OsRb2Br5Cl (I4mm) by r²SCAN+rVV10 -> principal EFG component Vzz at the Rb site -1.07 ×10²¹ V/m², quadrupole asymmetry parameter for rubidium 0.35, size of the Rb NMR quadrupolar coupling CQ 3.44 MHz, highest ν_NQR(Rb) 1.76 MHz, principal EFG component Vzz at the Cl site 16.0 ×10²¹ V/m², quadrupole asymmetry parameter for chlorine 0.00
AlY3(111) surface (Pm-3m), 8.2 Å film by DFT-HSE06 -> workfunction 3.58 eV
tin-germanium-antimony-selenium glass (13 at.% Sn, 5 at.% Ge, 6 at.% Sb and 76 at.% Se) by r²SCAN+rVV10 (remark: a learned potential made the glass; this method failed its lab check; its conductivities tend to be low) -> thermal conductivity at 100 K from Allen-Feldman theory 0.129 W/(m K), thermal conductivity at 150 K from Allen-Feldman theory 0.135 W/(m K), thermal conductivity at 200 K from Allen-Feldman theory 0.138 W/(m K), thermal conductivity at 250 K from Allen-Feldman theory 0.139 W/(m K), thermal conductivity at 400 K from Allen-Feldman theory 0.141 W/(m K), thermal conductivity at 500 K from Allen-Feldman theory 0.141 W/(m K)
IrCo2Mo (Cmcm) by DFT-r2SCAN -> d ln M/d ln V 2.31, bulk modulus 265 GPa
Ga4Zn3PtCa2 (P-4m2), neutral Pt(Ga) (site 2 of 3), 30-atom cell, from the pure elements by PET-OMat-S (machine-learned potential) -> ΔEf -0.85 eV
ZnIr2B2(001) surface (I4/mmm), Zn-terminated, with Ir beneath by DFT-r2SCAN -> workfunction 2.99 eV
Na2K2SiO4 (C2/m) by DFT-PBEsol -> electron effective mass m* 0.33 mₑ
V3Te4 (C2/m) by DFT-r2SCAN (remark: has imaginary modes) -> minimum phonon frequency (negative if imaginary) -39 cm⁻¹, largest phonon frequency in the Brillouin zone 229 cm⁻¹
Ga2CaAs2 (P2/m) by DFT-r2SCAN -> heat of formation -0.77 eV/atom
Ba2TlKF8 (P2/m) by DFT-r2SCAN -> principal EFG component Vzz at the Ba site 8.35 ×10²¹ V/m², quadrupole asymmetry parameter for barium 0.17, size of the Ba NMR quadrupolar coupling CQ 47.7 MHz, highest ν_NQR(Ba) 23.9 MHz
Rb2AsBr5 (I4mm) by DFT-r2SCAN -> frequency of the lowest Γ-point optical mode (negative values denote imaginary frequencies) 21.06 cm⁻¹, mean high-frequency relative permittivity 3.265, mean long-wavelength refractive index 1.807, optical anisotropy Δn (ne − no) -0.200
GeAsSe (Pnna) by r²SCAN+rVV10 -> maximum directional lattice thermal conductivity at 300 K from the Boltzmann transport equation with r2SCAN 5.24 W/(m K)
HfNa2Se2S (C2/m) by DFT-HSE06 -> calculated minimum direct band gap 2.49 eV, calculated Eg (with SOC) 2.37 eV, calculated lowest direct energy gap with spin–orbit effects 2.44 eV
rock-salt PbSe (Fm-3m) by r²SCAN and r²SCAN+rVV10 -> ε(0) 198.0; vs expt.: static permittivity = 210
Zn2MgS3 (Imm2), V(Zn), in the growth that favours it most by r²SCAN with HSE06 band edges (remark: further charges may be stable) -> energy of formation for net charge +4 with the electron chemical potential at the VBM 1.70 eV, energy of formation for net charge +3 with the electron chemical potential at the VBM 1.31 eV, energy of formation for net charge +2 with the electron chemical potential at the VBM 1.29 eV, energy of formation for net charge 0 with the electron chemical potential at the VBM 2.86 eV, energy of formation for net charge -1 with the electron chemical potential at the VBM 3.65 eV, energy of formation for net charge -2 with the electron chemical potential at the VBM 5.31 eV
PbZnCu2Se4 (I-4), at 4 GPa by DFT-r2SCAN -> DOS near EF (about ±0.2 eV) 0.208 states/eV per atom